Calculated properties

Within r2SCAN meta-GGA, tantalum phosphide (space group P-6m2, no. 187) is found to have an electron occupation of the 5d subshell per tantalum atom of 4.1, an occupied Ta 5d band centre relative to E$_{F}$ of -2.97 eV, an electron occupation of the 3p subshell per phosphorus atom of 3.6 and an occupied P 3p band centre relative to E$_{F}$ of -4.11 eV.
amorphous Si88Ca12 oxynitride with 51% N was studied in r²SCAN+rVV10 (remark: a learned potential made the glass), where its specific heat capacity in the harmonic approximation at 500 K equals 0.943 kJ/(kg K) and its specific heat capacity in the harmonic approximation at 600 K equals 1.01 kJ/(kg K).
Within r²SCAN+rVV10, Sn$_{2}$LiTe$_{3}$ (space group Immm, no. 71) is found to have a crystallographic density D$_{x}$ of 6.03 g/cc, an energy above the convex hull of competing phases of 9 meV per atom, an energy of cohesion of 3.16 eV atom⁻¹ and a density of states at the Fermi level of 0.39 per eV per atom.
ordered AlAs$_{0.4}$Sb$_{0.6}$ (space group R3m, no. 160) was studied in PET-OMAD-S (machine-learned potential), where its cell volume per atom equals 27 Å³/atom.
Cu$_{2}$O$_{5}$Se (space group C2/m, no. 12) was studied in r2SCAN meta-GGA, where its rigidity modulus equals 17.4 GPa, its Young's modulus of elasticity equals 48.6 GPa, its Poisson ratio (ν) equals 0.40, its crystallographic density D$_{x}$ equals 4.70 g/cc, its hydrostatic bulk modulus equals 66.0 GPa and its universal anisotropic index equals 46.
GaAu$_{2}$Mn (space group Fm-3m, no. 225) (+1.2% [110] uniaxial strain) was studied in r²SCAN+rVV10, where its cell volume per atom equals 16 Å³/atom.
Within DFT (PBEsol), Al$_{2}$InSc$_{2}$N$_{5}$ (space group R3m, no. 160) is found to have an electron effective mass of 0.46 mₑ.
Within PBE0, khatyrkite (copper dialuminide) is found to have a cell volume per atom of 15 Å³/atom. Experimentally, it has a volume of 14.96 Å³/atom (diffraction).
amorphous In57Al30Zr13 oxide was studied in r²SCAN+rVV10 (remark: a learned potential made the glass), where its average BEC of Al equals 2.85 e, its average BEC of In equals 3.27 e, its average BEC of O equals -2.14 e and its average BEC of Zr equals 4.87 e.
EuLiPSe$_{4}$ (space group Ama2, no. 40) was studied in r²SCAN+rVV10, where its total magnetic moment per atom equals 0.0 Bohr magnetons per atom.
Within PET-OMat-S (machine-learned potential), quaternary Heusler GaCoFeCr (space group F-43m, no. 216) is found to have a lowest q = 0 optical phonon frequency ν$_{opt}$ (minus sign if imaginary) of 167.2 cm^-1.
Electrons in C4H10CuIN2 (space group C2/m) was studied in r²SCAN with spin–orbit coupling, where its thermoelectric power at 600 K and a carrier density of 1e+18 cm⁻³ equals -542 uV/K, its thermoelectric power at 600 K and a carrier density of 1e+19 cm⁻³ equals -346 uV/K, its thermoelectric power at 600 K and a carrier density of 1e+20 cm⁻³ equals -164 uV/K and its thermoelectric power at 600 K and a carrier density of 1e+21 cm⁻³ equals -58 uV/K.